With PBEsol, we obtain for Mo3Si4C7 (R3m) a volume of 11 Å³ per atom.
With r2SCAN, we obtain for intermetallic NbVPt6 (P4/mmm) a site moments (Nb) of 0.13 μB and a site moments (V) of 1.98 μB.
Calculations on P-6m2 WC(11-20) on R-3c Ga2O3(0001) with r2SCAN+rVV10 yield a shortest distance across of 2.06 Å and an interface dipole of 0.30 eV.
Calculations on a (112)-oriented surface of lanthanum palladium gold germanide (LaPdAuGe2) (P4/nmm) (terminated by Pd over Ge) with r2SCAN yield an outer atoms move out from slab middle (Pd) of -0.45 Å.
Calculations on HgCd3S2Te2 (P3m1) with r2SCAN (remark: without LO-TO splitting) yield a highest zone-center phonon of 275 cm⁻¹.
With HSE06, we obtain for La4InAl3N8 (P3121) a formation energy of -1.2 eV per atom.
With r2SCAN, we obtain for Ba4GeSb (Pnma) a nearest neighbours (Ba–Ge) of 3.29 Å and a nearest neighbours (Ba–Sb) of 3.44 Å.
Experiment gives KOs2O6 (Fd-3m) a = 10.101 Å (cubic beta-pyrochlore, X-ray diffraction). With RPBE, we obtain for KOs2O6 (Fd-3m) a lattice constant a of 10.254 Å.
Calculations on a (010)-oriented surface of BaN3Cl (P2_1/m) (terminated by BaN3Cl over BaN3Cl) with r2SCAN yield a surface energy of 0.4 J/m².
Calculations on the 189Os Mössbauer spectrum of silver osmium bromide (Ag2OsBr6) (R-3) with r2SCAN+rVV10 yield an isomer shift against a source of ¹⁸⁹Ir (Os) of 1.08 mm/s.
With LDA, we obtain for a neutral Ti-on-Mo antisite (4-fold site) in Ti5Mo5Ge3Si3 (Cm) (32-atom cell, from the pure elements) (remark: doubtful: it includes the strain energy of another functional's geometry) a formation energy of -1.0 eV.
Calculations on P63/mmc Pt2B(0001) on Pm-3m ThTe(110) with r2SCAN+rVV10 yield a work of separation of 3.03 J/m², a shortest distance across of 2.75 Å and a contact potential of 2.75 eV.
Calculations on the (010) surface of CsRb2CaH5 (Immm) with r2SCAN+rVV10 yield a surface energy of 0.3 J/m².
Calculations on TaNi2Se3 (P21/m) with r2SCAN+rVV10 yield a largest spin moment within a sphere of 0.23 μB.
With r2SCAN, we obtain for Ta4Si (Ccce) a magnetic moment of 0.0 μB per atom.
With r2SCAN+rVV10, we obtain for Hg2TcCl8 (C2/m) a Neel temperature of 26 K, a mean field temperature of 62 K, a Curie Weiss temperature of -64 K, a magnon bandwidth of 11 meV, a fastest magnon speed of 9.7 km/s and a slowest magnon speed of 1.5 km/s.
Calculations on Ga5Y3SiO14 (P3) with r2SCAN yield an electron density of states mass of 0.40 m_e, an effective density of conduction states at 300 K of 6.3e+18 per cm³, a distance to the next conduction band of 1.49 eV, a hole mass of 6.8 m_e, a hole density of states mass of 14 m_e and an effective density of valence states at 300 K of 1.3e+21 per cm³.
With r2SCAN, we obtain for indium ruthenium vanadium oxide (In12RuV3O28) (Cm) a largest atomic moment of 1.31 μB, a magnetisation of 0.00 T and a lead of parallel spins over the best other order of -4 meV per magnetic atom.
Calculations on a tetragonal Sr4As2O(101)/trigonal Ge2Sb2Te5(0001) junction with r2SCAN+rVV10 yield a work of separation of 0.607 J/m², a shortest distance across of 2.63 Å and an interface dipole of -1.69 eV.
With GW (G0W0 from PBEsol), we obtain for CaZnOTe (P63mc) (on the lattice of SrZnOTe) a computed smallest direct gap of 2.577 eV.
With r2SCAN, we obtain for the 121Sb Mössbauer spectrum of LaPdSbO6 (P-31c) an isomer shift against InSb (Sb) of 7.36 mm/s, a quadrupole coupling (Sb) of -2.11 mm/s, a field gradient Vzz (Sb) of 4.82 ×10²¹ V/m² and a field gradient's asymmetry (Sb) of 0.00.
With r2SCAN, we obtain for intermetallic CaY2Mg5 (I4/mmm) a resistivity times mean free path along worst axis of 22.6 ×10⁻¹⁶ Ω m².
Experimentally, ReSi (P213) has a volume of 13.61 Å³/atom (diffraction). Calculations on B20 rhenium monosilicide with r2SCAN+D3 yield a volume of 13 Å³ per atom.
With r2SCAN+rVV10, we obtain for CuAu(101) on top of C(001) (diamond structure) (remark: this method failed its lab check) a work of separation of 2.68 J/m², a work of adhesion (at most twice the metal's surface energy) of 2.68 J/m² and a contact angle of 25 degrees.
Calculations on lithium nitrate (R-3c) (T/K = 300) with r2SCAN yield an isochoric heat capacity of 2.77 MJ/(m³ K).
Calculations on holes in barium zinc arsenide (Ba2ZnAs2) (Ibam) with HSE06 + spin-orbit coupling yield a Seebeck coefficient at 900 K (doping 1e+18 per cm³) of 680 μV/K, a Seebeck coefficient at 900 K (doping 1e+19 per cm³) of 525 μV/K, a Seebeck coefficient at 900 K (doping 1e+20 per cm³) of 328 μV/K and a Seebeck coefficient at 900 K (doping 1e+21 per cm³) of 132 μV/K.
With r2SCAN, we obtain for the C-F pair (C_Ge–F_i) in diamond-cubic germanium (Fd-3m) a metastable transition level above valence band (+1/0) of 0.41 eV.
Calculations on cesium dysprosium yttrium selenide (Cs3DyY2Se6) (C2/m) with r2SCAN+rVV10 (remark: 4f levels left out) yield an energy above hull of 1 meV/atom and a density of 5.26 g/cm³.
Calculations on intermetallic TiRhIr (P6_3/mmc) with r2SCAN yield a shear modulus of 96.3 GPa, a Young's modulus of 257 GPa, a Poisson ratio of 0.34, a density of 13.3 g/cm³, a hydrostatic bulk modulus of 261 GPa and a universal anisotropy index of 0.53.
With PBEsol, we obtain for intermetallic Ti2TaMoCu2 (P4mm) a bulk modulus of 174 GPa.
Calculations on Cu3MoTe4 (P-43m) with r2SCAN+rVV10 yield a sizes of spin moments (with spin-orbit coupling, Mo) of 0.77 μB and a net spin moment (with spin-orbit coupling) of 1.00 μB per formula unit.
Calculations on AlZnPSe (R3m) with r2SCAN yield a largest shear thickness coupling k2 of 0.1 %, a largest clamped film e31f of 0.01 C/m² and a largest harvesting figure of 0 GPa.